Calculated properties

Formula; Symmetry; Case; Functional; Remark; Result; expt.
Nb2Se3; P21/m; +3.6% biaxial strain in the (100) plane; GFN1-xTB (tight binding); -; theoretical electronic band gap 0.00 eV; unstrained Nb2Se3 (P21/m): band gap 0 eV (a metal, no gap)
Na2TaPN4; I-4; -; r2SCAN; -; "first-neighbor distance r(P–N) 1.64 angstrom; first-neighbor distance r(Ta–N) 1.92 angstrom; first-neighbor distance r(Na–N) 2.47 angstrom"; -
Pb2SnMgTeS3; P-1; -; PBEsol; doubtful: the gap is so narrow that the bands may be inverted; mh* (harmonic average over directions) 0.206 mₑ; -
CdInPSe; R3m; Cd on In's site; r2SCAN+rVV10 with HSE06 band edges; -; "ε(0/-) − Ev 0.05 eV; Ec − ε(0/-) 1.31 eV"; -
silicon diselenide; I-42d; phosphorus replacing silicon, under the most favorable growth conditions for the defect; r2SCAN+rVV10 with HSE06 band edges; further charges may be stable; "defect formation energy of the +1 charge state for EF at the valence band edge -0.79 eV; defect formation energy of the 0 charge state for EF at the valence band edge 0.93 eV; defect formation energy of the -1 charge state for EF at the valence band edge 2.78 eV; defect formation energy of the -2 charge state for EF at the valence band edge 6.09 eV; defect formation energy of the -3 charge state for EF at the valence band edge 9.23 eV"; -
vanadium borate; P21/m; -; r2SCAN+U; -; "first-neighbor distance r(B–O) 1.36 angstrom; first-neighbor distance r(V–O) 1.97 angstrom"; -
Ba2CaAl; Imm2; -; r2SCAN; -; m(Al) -0.05 Bohr magnetons; -
BaSeF; C2/m; -; r2SCAN+rVV10; -; "barium electric field gradient (Vzz) 6.55 ×10²¹ V/m²; ηQ(Ba) 0.63; magnitude of the Ba quadrupole coupling constant 37.4 MHz; highest Ba NQR frequency 19.9 MHz; selenium electric field gradient (Vzz) 61.0 ×10²¹ V/m²; ηQ(Se) 0.09"; -
Sc2HfSi2; P4/mbm; -; r2SCAN; -; "resistivity–mean free path product along the worst axis 16.2 ×10⁻¹⁶ Ω m²; transport spin polarization 11 %"; -
ScTiNi2Sn2; R3m; (10-11) surface, ending in half a plane of Ni over Sn; r2SCAN; -; WF 4.14 eV; -
PrCuAl3; I4mm; -; HSE06; -; "near-Fermi-level density of states (DOS, window half-width ≈ 0.2 eV) 0.226 states/eV per atom; spin polarization near the Fermi level -7.33 %; maximum local spin moment 2.025 Bohr magnetons"; -
CaMn2P2; I4/mmm; -; r2SCAN; -; electron band mass 0.93 mₑ; -
MgPd2; Pnma; -; r2SCAN+rVV10; -; "G-modulus 46 GPa; tensile modulus 124 GPa"; -
SrCuIrO6; C2; -; r2SCAN and HSE06; signs depend on the cell's orientation; "piezoelectric charge coefficient d14 -1.3 pC/N; piezoelectric charge coefficient d16 3.0 pC/N; piezoelectric charge coefficient d21 -6.7 pC/N; piezoelectric charge coefficient d22 3.5 pC/N; piezoelectric charge coefficient d23 3.8 pC/N; piezoelectric charge coefficient d25 12.7 pC/N"; -
HfZr2Pd3; P4mm; -; r2SCAN; -; net magnetization 0.00 μB per atom; -
crystalline Ta3AlC4 on top of Al2O3; -; -; r2SCAN; a learned potential made the glass; "vacuum work function of the separated metal slab 3.643 eV; W_sep (unrelaxed) 1.427 J/m²"; -
TiN(001) coating on Ta2O5(100); -; -; r2SCAN+rVV10; -; interfacial separation 2.07 angstrom; -
yttrium iridate; Fd-3m; (100) slab, top layer half a plane of Y2Ir2, then O; r2SCAN; -; surface energy γ 2.28 J/m²; -
IrSn; P-3m1; vanadium replacing tin, 1 in every 18 substituted; r2SCAN; -; "unit-cell edge length a 3.967 angstrom; c-axis lattice parameter 5.630 angstrom; average of the 6 shortest interatomic distances from the doping site 2.475 angstrom; ΔV/V (per-atom volumes) -1.177 %"; -
Ca2N2Br; C2/c; -; r2SCAN; -; "bare Drude plasma energy 2.48 eV; unscreened plasma energy (minimum over polarisation directions) 0.42 eV; energy of the lowest plasmon mode 2.01 eV; width of the transparency window above the plasmon 0.99 eV; αs (opaque sample) 71 %; VLT (10 nm film) 96 %"; -
BaV2O6·H2O; P212121; -; LDA; -; B0 40 GPa; -
P21/m Ir4Si5(001) on I-42m Cu2CdGeTe4(001); -; -; r2SCAN+rVV10; -; "shortest film–substrate distance 2.46 angstrom; interface dipole potential 0.262 eV"; -
TiSiO4; Cmmm; -; LDA; -; electron band mass 0.82 mₑ; -
MgRhAl5; P4/mmm; -; r2SCAN; metallic, and in good metals electrons carry most of the heat; "B/G 2.32; speed of sound (longitudinal) 6.47 km s⁻¹; shear sound velocity 3.38 km s⁻¹; average sound velocity 3.78 km s⁻¹; Debye temp. 440 K; minimal lattice thermal conductivity (k_min) 1.1 W/m·K"; -